Calculated properties

* sodium thallium neptunium telluride NaTl$_3$Np$_2$Te$_6$ in C2/m: r2SCAN+rVV10 convex hull distance ΔE$_{hull}$ 37 meV per atom, cohesive energy 3.61 eV per atom, theoretical density 7.50 g/cm^3, heat of formation with spin-orbit effects included -0.813 eV per atom
* silver molybdenum oxide Ag$_6$Mo$_{10}$O$_{33}$ in P$\bar{1}$: r2SCAN convex hull distance ΔE$_{hull}$ 15 meV per atom, cohesive energy 5.15 eV per atom, theoretical density 5.44 g/cm^3; vs experiment: density = 5.26 g/cm³ (single crystal, X-ray density)
* rubidium strontium mercury chloride RbSrHgCl$_5$ in C2/c: r2SCAN+rVV10 convex hull distance ΔE$_{hull}$ 85 meV per atom, cohesive energy 3.20 eV per atom, theoretical density 3.48 g/cm^3, heat of formation with spin-orbit effects included -1.934 eV per atom
* X1 phase Y$_2$SiO$_5$: r2SCAN convex hull distance ΔE$_{hull}$ 12 meV per atom, cohesive energy 7.03 eV per atom, theoretical density 4.75 g/cm^3; vs experiment: Y2SiO5 (C2/c): density = 4.54 g/cm³
* Ca$_4$H$_5$Si$_3$B$_5$O$_{20}$ in P1: r2SCAN convex hull distance ΔE$_{hull}$ 2 meV per atom, cohesive energy 5.94 eV per atom, theoretical density 3.00 g/cm^3; vs experiment: Ca4H5Si3B5O20 (bakerite, P21/c): density = 2.94 g/cm³ (calculated from X-ray cell)
* C$_{11}$H$_9$F$_2$N$_3$O in P$\bar{1}$: r2SCAN+rVV10 convex hull distance ΔE$_{hull}$ 327 meV per atom, cohesive energy 5.03 eV per atom, theoretical density 1.59 g/cm^3
* Fe$_{10}$OF$_{19}$ in Amm2: r2SCAN+U convex hull distance ΔE$_{hull}$ 10 meV per atom, theoretical density 4.29 g/cm^3
* nickel ruthenium selenide NiRuSe$_4$ in P2$_1$/c: r2SCAN convex hull distance ΔE$_{hull}$ 8 meV per atom, cohesive energy 3.93 eV per atom, theoretical density 7.30 g/cm^3
* ZrGeTe$_3$Se in Cmc2$_1$: r2SCAN+rVV10 convex hull distance ΔE$_{hull}$ 39 meV per atom, cohesive energy 4.04 eV per atom, theoretical density 6.15 g/cm^3, heat of formation with spin-orbit effects included -0.660 eV per atom
* copper nickel oxide Cu$_2$NiO$_4$ in I4$_1$/a: r2SCAN+U convex hull distance ΔE$_{hull}$ 145 meV per atom, theoretical density 6.16 g/cm^3
* Sr$_2$BN$_2$F in Pnma: r2SCAN convex hull distance ΔE$_{hull}$ 0.0 meV per atom, cohesive energy 5.42 eV per atom, theoretical density 3.94 g/cm^3; vs experiment: Sr2BN2F (orthorhombic): density = 3.933 g/cm³ (X-ray density)
* thallium ruthenium vanadium oxide TlRuV$_2$O$_8$ in C2/m: r2SCAN convex hull distance ΔE$_{hull}$ 22 meV per atom, cohesive energy 5.27 eV per atom, theoretical density 4.63 g/cm^3, heat of formation with spin-orbit effects included -1.879 eV per atom
* Rb4CaF6 in R-3c: r2SCAN convex hull distance ΔE$_{hull}$ 18 meV per atom, cohesive energy 4.18 eV per atom, theoretical density 3.69 g/cm^3
* CePaAsN$_2$ in I4mm: r2SCAN convex hull distance ΔE$_{hull}$ 1 meV per atom, cohesive energy 6.32 eV per atom, theoretical density 8.70 g/cm^3, heat of formation with spin-orbit effects included -1.779 eV per atom
* KGdSiSe$_4$ in P2$_1$: r2SCAN+rVV10 convex hull distance ΔE$_{hull}$ 0.0 meV per atom, cohesive energy 4.40 eV per atom, theoretical density 4.64 g/cm^3
* Rb$_2$HPO$_4$·2H$_2$O in P2$_1$/c: r2SCAN convex hull distance ΔE$_{hull}$ 0.0 meV per atom, cohesive energy 4.12 eV per atom, theoretical density 2.91 g/cm^3
* Eu(OH)I in C2/m: r2SCAN convex hull distance ΔE$_{hull}$ 0.0 meV per atom, cohesive energy 4.14 eV per atom, theoretical density 5.31 g/cm^3, heat of formation with spin-orbit effects included -1.972 eV per atom
* rubidium barium vanadium fluoride RbBa$_2$V$_2$F$_{11}$ in I4/mmm: r2SCAN+U convex hull distance ΔE$_{hull}$ 17 meV per atom, theoretical density 4.10 g/cm^3
* clinoenstatite-type MgGeO$_3$: r2SCAN convex hull distance ΔE$_{hull}$ 0.0 meV per atom, cohesive energy 5.17 eV per atom, theoretical density 4.43 g/cm^3; vs experiment: MgGeO3 (ilmenite, R-3): density = 4.97 g/cm³
* Ag2InGaSe4 in I-4: r2SCAN+rVV10 convex hull distance ΔE$_{hull}$ 1 meV per atom, cohesive energy 3.36 eV per atom, theoretical density 5.71 g/cm^3
* double perovskite Ca$_2$FeSbO$_6$: r2SCAN+U convex hull distance ΔE$_{hull}$ 0.0 meV per atom, theoretical density 5.03 g/cm^3, heat of formation with spin-orbit effects included -2.468 eV per atom
* sodium zinc bromide Na$_6$ZnBr$_8$ in Fm$\bar{3}$m: r2SCAN+rVV10 convex hull distance ΔE$_{hull}$ 21 meV per atom, cohesive energy 2.98 eV per atom, theoretical density 3.51 g/cm^3
* thallium cerium neptunium sulfide Tl$_2$CeNp$_2$S$_6$ in C2/m: r2SCAN+rVV10 (remark: One compound that might be among its lowest competing phases, CeNpS3 (from Alexandria, space group Pnma, with 20 atoms in its primitive cell), went uncalculated, so the energy above the hull may be too low) convex hull distance ΔE$_{hull}$ 67 meV per atom
* Sr$_3$Ga$_3$Ge$_2$NbO$_{14}$ in P321: r2SCAN convex hull distance ΔE$_{hull}$ 0.0 meV per atom, cohesive energy 5.51 eV per atom, theoretical density 4.97 g/cm^3